Q: What does r2SCAN meta-GGA give for BaYPd<sub>2</sub>Ga<sub>2</sub> (P-3m1)?
A: The elastic tensor component C<sub>11</sub> is 101 GPa, the elastic tensor component C<sub>12</sub> is 64.6 GPa, the elastic tensor component C<sub>13</sub> is 50.0 GPa, the elastic tensor component C<sub>33</sub> is 71.6 GPa, the elastic tensor component C<sub>44</sub> is 10.3 GPa and the elastic tensor component C<sub>14</sub> is 0.3 GPa.

Task: estimate the r2SCAN meta-GGA result for Ag3As (Pm-3m).
Answer: imaginary dielectric function ε<sub>2</sub> (interband only) at 3 eV 11 and imaginary dielectric function ε<sub>2</sub> (interband only) at 5 eV 5.7

Q: What does r2SCAN meta-GGA give for MnFeN<sub>2</sub> (R3m)?
A: The imaginary dielectric function ε<sub>2</sub> (interband only) at 0.5 eV is 39, the imaginary dielectric function ε<sub>2</sub> (interband only) at 0.75 eV is 29, the imaginary dielectric function ε<sub>2</sub> (interband only) at 1 eV is 27, the imaginary dielectric function ε<sub>2</sub> (interband only) at 1.25 eV is 18, the imaginary dielectric function ε<sub>2</sub> (interband only) at 1.5 eV is 18 and the imaginary dielectric function ε<sub>2</sub> (interband only) at 2 eV is 16.

Q: What does r2SCAN meta-GGA give for Ag<sub>3</sub>SnSb (P2<sub>1</sub>/m)?
A: The occupation n_4d per Ag atom is 9.8, the centroid of the occupied Ag 4d PDOS (E<sub>F</sub> = 0) is -5.19 eV, the occupation n_5s per Sn atom is 1.7, the centroid of the occupied Sn 5s PDOS (E<sub>F</sub> = 0) is -7.22 eV, the occupation n_5p per Sn atom is 2.9 and the centroid of the occupied Sn 5p PDOS (E<sub>F</sub> = 0) is -3.37 eV.

Task: estimate the r2SCAN meta-GGA result for AgCuAl2Se4 (I-42m).
Answer: electron Fröhlich parameter α<sub>e</sub> 0.277, electron polaron stabilization energy 11 meV, polaronic electron mass 0.17 m_0, Fröhlich α (holes) 0.629, binding energy E<sub>pol</sub> of a hole polaron 24 meV and hole-polaron mass m<sub>pol</sub> 1.0 m_0

Task: estimate the r2SCAN meta-GGA result for tetragonal spinel zinc germanate.
Answer: total (electronic + ionic) dielectric constant 11.0
In the lab, Zn2GeO4 (R-3) shows a static permittivity of 7.02 (polycrystal, infrared dispersion analysis).

Task: estimate the SevenNet-0 (machine-learned potential) result for YLu5Ru4Ni2 (I4/mmm) (at 3 GPa).
Answer: volume per atom 18.1 Å3/atom

Q: What does r2SCAN with hybrid band edges give for a 4H-SiC channel with an a-Nb<sub>0.7</sub>Ta<sub>0.3</sub>O<sub>2.14</sub>N<sub>0.24</sub> dielectric (remark: a learned potential made the glass)?
A: The valence band offset (barrier for holes) is 1.557 eV.

Q: What does HSE06 hybrid DFT give for the point defect Va_Bi (q = 0) in NaSc2BiO6 (R3, No. 146) (40-atom cell)?
A: The calculated energy gap between occupied and unoccupied states is 1.595 eV, the net spin magnetization integrated over the cell is 5 Bohr magnetons and the maximum spin magnetic moment on a single atom is 0.814 Bohr magnetons.

Task: estimate the r2SCAN+rVV10 with HSE06 band edges result for R-3m KLaS2(10-11) on R-3m YOF(0001), fit 3.
Answer: barrier height for holes going from KLaS<sub>2</sub> to YOF 1.86 eV and barrier height for electrons going from YOF to KLaS<sub>2</sub> -1.35 eV

Q: What does r2SCAN+rVV10 give for LaAg<sub>3</sub>Cl<sub>6</sub> (R-3)?
A: The valence-band hole effective mass within the ab plane is 6.1 m_0 and the effective hole mass along the crystallographic c axis is 12 m_0.

Task: estimate the r2SCAN+U result for Cr5(PO4)4 (P-1).
Answer: occupation n_3d per Cr atom 4.2, band center ε_3d − E<sub>VBM</sub> of occupied Cr states -2.75 eV, occupation n_3p per P atom 1.0, band center ε_3p − E<sub>VBM</sub> of occupied P states -7.87 eV, occupation n_2p per O atom 5.0 and band center ε_2p − E<sub>VBM</sub> of occupied O states -5.71 eV

Q: What does r2SCAN + SOC give for Mg<sub>2</sub>Al<sub>3</sub>MoS<sub>8</sub> (R-3m)?
A: The magnetic anisotropy energy density is -0.14 MJ/m³ and the magnetocrystalline anisotropy energy is -0.24 meV per magnetic atom.

Task: estimate the r2SCAN meta-GGA result for Ta6VPd (I4/mmm).
Answer: Ta 5d PDOS at E<sub>F</sub> (states/eV/Ta atom) 0.58, V 3d PDOS at E<sub>F</sub> (states/eV/V atom) 1.23 and Pd 4d PDOS at E<sub>F</sub> (states/eV/Pd atom) 0.22

Q: What does DFT (PBEsol) give for KNa<sub>5</sub>O<sub>2</sub>S (Cm)?
A: The electron band mass is 0.31 m_0.

Q: What does r2SCAN+U+rVV10 give for K<sub>2</sub>TlTiBr<sub>6</sub> (P-1)?
A: The shortest Ti–Br distance is 2.59 Å, the shortest Tl–Br distance is 3.20 Å and the shortest K–Br distance is 3.26 Å.